DFT results

compound & symmetry & system & method & volume [Å³/atom] & measured \\
\hline
Ni$_4$Cd$_3$Ge$_3$ & P2/m & at a pressure of 5 GPa & PET-OMat-S (machine-learned potential) & 15 & - \\
Mg3In & P63/mmc & - & r²SCAN & 22 & - \\
TiVC2 & R-3m & - & r²SCAN & 9 & - \\
δ-niobium mononitride & - & - & r2SCAN+rVV10 & 11 & volume = 10.52 Å³/atom (diffraction) \\
InB$_3$P$_4$ & P$\bar{4}$3m & - & GGA-PBEsol & 15 & - \\
RbBO$_2$ (rubidium metaborate) & R$\bar{3}$c & - & r2SCAN+rVV10 & 16 & volume = 16.12 Å³/atom (293 K, diffraction) \\
RbSbOF$_4$ & Imma & - & r²SCAN & 17 & - \\
half-Heusler LiInSn & F$\bar{4}$3m & - & r²SCAN & 25 & volume = 24.80 Å³/atom (diffraction) \\
wurtzite tin monocarbide & - & - & GGA-PBEsol & 16 & - \\
Mo$_2$AsP & P$\bar{6}$m2 & - & GGA-PBE & 15 & - \\
TiMoGe & R3m & - & RPBE & 17 & - \\
Ag$_2$HfS$_3$ & C2/c & - & r²SCAN & 20 & Ag2HfS3 (Cmce): volume = 20.21 Å³/atom (diffraction) \\
thiospinel Co$_2$FeS$_4$ & - & - & r²SCAN & 15 & - \\
Na$_3$BiZnS$_4$ & R3m & - & r²SCAN & 22 & - \\
AgTaO$_3$ (silver tantalate) & R$\bar{3}$c & - & revTPSS & 12 & AgTaO3 (R3c): volume = 12.10 Å³/atom (diffraction) \\
NaFe$_{11}$O$_{17}$ & R3m & - & r2SCAN+U & 13 & - \\
fluorite-type AuGa$_2$ & - & at a pressure of 5 GPa & WC & 18 & AuGa2 (Fm-3m) at ambient pressure: volume = 18.57 Å³/atom (diffraction) \\
Li$_2$CeS$_3$ & Cmmm & - & r2SCAN+rVV10 & 22 & - \\
Li3ZnInS4 & Pmn21 & - & r²SCAN & 19 & - \\
Cu2Cd3Se4 & P-42m & - & r2SCAN+rVV10 & 26 & - \\
Y3Sb2P & Immm & - & GGA-PBEsol & 26 & - \\
CdHgSe$_2$ & R3m & - & r²SCAN & 29 & - \\
BaZn2 & Imma & - & r²SCAN & 26 & - \\
NaInO2 & I-42d & - & GGA-PBE & 16 & - \\
C15 ZrW$_2$ & - & - & GGA-PBEsol & 18 & volume = 18.40 Å³/atom (diffraction) \\
Mg$_4$Ag$_3$Au & Im$\bar{3}$m & - & GGA-PBE & 18 & - \\
CsCl-type CaTl & Pm-3m & - & r2SCAN+rVV10 & 28 & volume = 28.47 Å³/atom (diffraction) \\
Ba3Ho2O6 & R-3c & - & HSE06 & 18 & - \\
LuOF (lutetium oxide fluoride) & P4/nmm & - & r²SCAN & 13 & - \\
olivine iron(III) phosphate & Pnma & - & r2SCAN+rVV10 & 11 & volume = 11.32 Å³/atom (diffraction) \\
ScIn3 & I4/mmm & - & r²SCAN & 23 & ScIn3 (Pm-3m): volume = 22.18 Å³/atom (diffraction) \\
LiBC & P63/mmc & at 12 GPa & PET-MAD-S 1.6 (machine-learned potential) & 7 & - \\